r2SCAN with HSE06 band edges run on tetragonal Bi₄AgF₁₃ [I-4, no. 82], vacant fluorine site (Va_{F}), 8g site at (0.07, 0.36, 0.89) (remark: further charges may be stable) finished: zero-phonon transition energy for hole capture by the q = -1 defect = 3.44 eV, reorganization energy for hole capture by the q = -1 defect = 1.56 eV, average vibrational quantum for hole capture by a center of charge -1 = 29 meV, lower-bound Huang-Rhys factor for capture of a hole by the defect with charge -1 = 54.7, classical barrier for nonradiative hole capture in charge state -1 = 0.56 eV, Eem (radiative h⁺ capture, initial charge -1) = 1.88 eV
r2SCAN+U run on orthorhombic FeNa₄KO₄ [Pbca, no. 61] finished: effective mass of electrons along the crystallographic a axis = 0.52 m₀, effective mass of electrons along the crystallographic c axis = 0.53 m₀, me* along b = 0.54 m₀
DFT (PBE) run on monoclinic GdNO₅H₂ [P2₁, no. 4] finished: atomic volume = 11 A^3/atom [lab value: volume = 10.11 Å³/atom (296 K, diffraction)]
r2SCAN meta-GGA run on orthorhombic RhScSi₂ [Pnma, no. 62] finished: product of resistivity and electron mean free path along the least favourable axis = 122 ×10⁻¹⁶ Ω m²
r2SCAN with HSE06 band edges run on orthorhombic Cd₃MgO₄ [Pmmm, no. 47], interstitial hydrogen (Hᵢ) finished: donor ionization energy (+/0) = 0.00 eV
r2SCAN+rVV10 run on rhombohedral MoPt₂P₇F₂₄ (01-12) surface [R3m, no. 160] finished: surface energy = 0.1 J m-2
r2SCAN meta-GGA run on monoclinic CoFe₂ [C2/m, no. 12] finished: nearest-neighbour Fe–Co distance = 2.44 Å
RS-DDH run on Mg4AlNbO8 [F-43m] finished: computed largest spacing between adjacent energy levels near the Fermi level = 6.589 eV, computed gap between the highest occupied and lowest unoccupied levels = 6.589 eV
DFT (PBEsol) run on hexagonal CuBa₂LiP₂ [P-6m2, no. 187] (remark: without LO-TO splitting) finished: highest-frequency Γ mode without LO–TO splitting = 428 cm^-1
r2SCAN meta-GGA run on triclinic Np₃RhRb₂O₁₂ [P-1, no. 2] finished: electron effective mass m* = 3.20 m₀
r2SCAN meta-GGA run on monoclinic ZnCaAs [C2/m, no. 12] finished: elastic modulus c46 = -6.0 GPa
r2SCAN meta-GGA run on La2MgRh4Sb3 [P-4m2] finished: magnetic moment per atom = 0.0 μB per atom
r2SCAN+rVV10 run on monoclinic Mn₂Te₃Se [Pm, no. 6] finished: density of states at the Fermi level with spin-orbit coupling = 0.40 per eV per atom
r2SCAN meta-GGA run on trigonal Sn₂Sr₆N [P-3m1, no. 164], tin-119 Mössbauer spectra finished: Sn Mössbauer isomer shift with respect to CaSnO₃ or SnO₂ = 1.77 mm/s, tin quadrupole splitting Δ = -0.13 mm/s, Vzz(Sn) = 1.62 ×10²¹ V/m², quadrupole asymmetry parameter for tin = 0.00
r2SCAN+rVV10 and r2SCAN run on tetragonal NaRbS [P4/nmm, no. 129] finished: electron Fröhlich coupling constant = 2.06, polaron binding energy for electrons = 58 meV, effective mass of the electron polaron = 0.44 m₀, hole Fröhlich parameter αh = 5.20, h⁺ polaron binding energy = 154 meV, effective LO phonon energy ħω_LO = 27 meV
r2SCAN+U shifted to the HSE06 gap run on monoclinic NiCaAs₂O₇ [P2₁/c, no. 14] finished: direct absorption edge (α = 1 μm⁻¹) = 5.09 eV, computed absorption onset energy minus bandgap = 0.31 eV, direct absorption edge (α = 10 μm⁻¹) = 5.70 eV, absorption coefficient at 589 nm from direct transitions = 0.00 per μm, limiting efficiency of a 0.5-micrometre-thick solar cell based on the direct absorption spectrum = 0.0 %